Computed values

We ran PET-MAD-S 1.6 (machine-learned potential) on Br6 Hf1 Rb2 (space group No. 87) and found that its average volume per atom is 34 Å3/atom.
When B1 Co1 (space group No. 63) is calculated with r2SCAN, the unscreened plasma frequency is 3.39 eV, the root-mean-square Fermi velocity is 3.38 ×10⁵ m/s, the interconnect figure of merit ρλ is 15.0 ×10⁻¹⁶ Ω m², the minimum plasma frequency is 2.56 eV, the maximum plasma frequency is 4.07 eV and the figure of merit ρλ along the optimal transport axis is 11.3 ×10⁻¹⁶ Ω m².
We ran BEEF-vdW on Ta2CoAl3 (space group R-3m) (at 10 GPa) and found that its average volume per atom is 14 Å3/atom.
We ran r2SCAN on HgIr2O6 (space group C2/m) and found that its electron band mass is 1.80 m_0.
When Ge1 Rh2 (space group No. 225) is calculated with r2SCAN, the interband part of Im ε(ω) at a photon energy of 0.5 eV is 28, the interband part of Im ε(ω) at a photon energy of 0.75 eV is 17, the interband part of Im ε(ω) at a photon energy of 1 eV is 14, the interband part of Im ε(ω) at a photon energy of 1.25 eV is 12, the interband part of Im ε(ω) at a photon energy of 1.5 eV is 12 and the interband part of Im ε(ω) at a photon energy of 2 eV is 8.7.
We ran PBEsol+DMFT at 600 K with a fixed double counting on Ni4 Pt3 (space group No. 166) (double counting: fixed, bands: pbesol, kelvin: 600) and found that its magnetic-ion character at the poorer band edge in DMFT, set to 0 if gapless or if a wide band determines the gap is 0.00 %.
We ran r2SCAN on Al2 Ni1 Si2 (space group No. 71) and found that its real part of the dielectric constant at a wavelength of 633 nm is 4.8 and its imaginary part of the dielectric function at 633 nm is 21.
We ran PBEsol on L12 TmIn<sub>3</sub> and found that its unit-cell parameter a is 4.556 Å, its ρ<sub>calc</sub> is 9.012 g cm⁻³, its mean nearest-neighbour distance is 3.222 Å and its closest atom–atom distance is 3.222 Å. In experiments on TmIn3 (Pm-3m), a = 4.561 Å (diffraction).
We ran PBEsol+DMFT on Co5 Ga1 (space group No. 12) and found that its largest local d moment surviving at long times in the paramagnet is 0.813 Bohr magnetons, its largest equal-time local magnetic moment of any d shell is 1.617 Bohr magnetons and its effective mass enhancement is 2.334.
We ran MACE-MPA-0 (machine-learned potential) on O1 S1 Zn2 (space group No. 122) and found that its G<sub>Hill</sub> is 33.20 GPa, its E<sub>Hill</sub> is 88.24 GPa, its C11 is 111.6 GPa, its C12 is 71.87 GPa, its C13 is 74.18 GPa and its C33 is 109.4 GPa.
When a silicon antisite on the phosphorus site (Si<sub>P</sub>) in chalcopyrite BeSiP<sub>2</sub> is calculated with HSE06, the (-/0) level relative to the valence band maximum is 0.79 eV and the (-/0) level's depth below the conduction band minimum is 1.08 eV.
We ran r2SCAN on Zr4IrGa (space group P4/mcc) and found that its absolute value of the nuclear quadrupole coupling constant of gallium is 27.3 MHz and its maximum gallium nuclear quadrupole resonance (NQR) frequency is 13.7 MHz.
We ran PBEsol with ACBN0's U's on K2BiNbO6 (space group Pmc21) and found that its site-averaged ACBN0 Hubbard correction U for the p manifold of the anion with the highest electronegativity is 7.7 eV.
We ran HSE06+D3(BJ) on C<sub>4</sub>H<sub>4</sub>TlI<sub>3</sub>N<sub>2</sub> (space group No. 2) (remark: doubtful: it includes the strain energy of another functional's geometry) and found that its E<sub>f</sub> is -0.2 eV/atom.
When La1 Mn1 O6 Sb1 Sr1 (space group No. 7) is calculated with r2SCAN+U and HSE06, the strongest infrared line wavenumber is 361 cm⁻¹, the intensity of the strongest IR band is 952 km/mol, the combined IR intensity of all vibrational modes is 7451 km/mol and the frequency of the highest polar LO mode is 678 cm⁻¹.
When Cu1 Nb1 Rh2 (space group No. 123) is calculated with r2SCAN, the CIE L* is 84, the a* coordinate in CIELAB color space is -2, the yellowness (b*) is -2 and the chroma (C*<sub>ab</sub>) is 2.